CsMoO₃(IO₃) (space group Pna2₁, no. 33)
functional: r²SCAN
electron effective mass m*: 2.70 m_e

HfZrGe (space group P-62m)
functional: r²SCAN
C11: 249 GPa
C12: 77.0 GPa
C13: 93.0 GPa
C33: 194 GPa
C44: 95.0 GPa

ZnAl2Se4 (space group P-42m)
functional: r²SCAN
volume per atom: 24 Å³/atom
experimental value: ZnAl2Se4 (I-4): volume = 23.58 Å³/atom (diffraction)

IrSiP₃ (space group Pc, no. 7)
functional: r²SCAN
crystallographic density Dx: 6.52 g/cm3
decomposition energy ΔEd (compound minus competing phases): 73 meV/atom
cohesive energy (E_coh): 4.96 eV per atom